When AlB2-type lutetium diboride is calculated with DFT-PBEsol, the volume is 10.9 Å³/atom. Experimentally, LuB2 (P6/mmm) has a volume of 11.26 Å³/atom (diffraction).
When Sc4C3N (Pm-3m) is calculated with MACE-MPA-0 (machine-learned potential), the lowest Γ-point phonon frequency excluding acoustic modes (imaginary reported as negative) is 144.5 cm⁻¹.
We ran DFT (r2SCAN) on La3AgGeS7 (P63) and found that its calculated minimum direct band gap is 2.45 eV. In experiments on it, the band gap is 2.5 eV (hexagonal).
We ran r2SCAN+U on FeCuCa₂O₆ (R3̄) and found that its maximum magnetic moment on an individual atom is 3.04 Bohr magnetons, its saturation magnetisation μ_0M_s is 0.00 T and its FM stabilisation energy against the most favourable competing order is -17 meV per magnetic atom.
We ran AM05 on AgScSe₂ (P3̄m1) (-0.75% biaxial strain parallel to (0001)) and found that its volume is 20.7 Å³/atom.
When CrBe₃O₅H (P3̄m1) is calculated with r2SCAN+rVV10, the maximum magnetic moment on an individual atom is 2.29 Bohr magnetons and the FM stabilisation energy against the most favourable competing order is -154.3 meV per magnetic atom.
When MoHfN (P3m1) is calculated with DFT-PBEsol, the direction-averaged resistivity scaling figure of merit (ρ_0λ) is 14.27 10⁻¹⁶ Ω m², the ρλ figure of merit for basal-plane transport is 14.20 10⁻¹⁶ Ω m², the ρ_0λ along c is 14.40 10⁻¹⁶ Ω m², the Poisson's ratio (Voigt–Reuss–Hill average) is 0.274, the longitudinal sound velocity v_l (polycrystalline) is 5.875 km s⁻¹ and the transverse acoustic velocity v_T in polycrystalline form is 3.279 km s⁻¹.
We ran r2SCAN+rVV10 on SeIBr₂ (Imm2) and found that its optical transmission window width above the lowest-energy plasmon is 3.17 eV, its photon-energy span of the hyperbolic band is 3.03 eV, its CIELAB chroma C*_ab is 5, its CIE L* is 78, its redness (a*) is -1 and its CIE b* is 4.
We ran DFT-PBE on rocksalt zirconium(IV) carbide (Fm3̄m) (under 16 GPa) and found that its density of states within about 0.2 eV of the Fermi energy is 0.147 states/eV per atom.
When Zr7N (R-3) is calculated with PBEsol, from the Fermi surface, the directionally averaged Drude plasma energy is 3.33 eV.
We ran PET-OMat-S (machine-learned potential) on YNiSb (F-43m) (remark: doubtful) and found that its direction-averaged lattice contribution to the thermal conductivity at 300 K is 8.083 W m⁻¹ K⁻¹ and its isotropic average of the lattice thermal conductivity tensor at 300 K in the absence of isotopic disorder is 8.308 W m⁻¹ K⁻¹. When it is measured, the thermal conductivity is 2.3 W/(m K) (300 K, lattice part).
When TiBeGe (P63/mmc) is calculated with DFT (r2SCAN), the magnetic moment per atom is 0.00 μB/atom.
We ran DFT (r2SCAN) on Cd₃Ba₄O₄S₃ (P6₃mc) and found that its density is 5.12 g/cm3, its decomposition energy ΔE_d (compound minus competing phases) is 16 meV/atom and its atomization energy per atom is 4.26 eV atom⁻¹.
When Al₃ZnCo₄ (Im3̄m) (compare: mixture) is calculated with DFT-PBEsol, the volume calculated with the PBEsol functional is 11.25 Å³/atom and the PBEsol formation enthalpy ΔH_f at 0 K is -0.471 eV atom⁻¹.
We ran hybrid DFT (HSE06) on ZrCuRbSe₃ (Cmcm) and found that its calculated E_g is 1.02 eV. In the lab, it shows a band gap of 0.95 eV (diffuse reflectance).
We ran DFT (r2SCAN) on NiBaC₂ (P4/mmm) and found that its density is 4.31 g/cm3, its atomization energy per atom is 5.60 eV atom⁻¹ and its D(E_F) is 0.13 per eV per atom.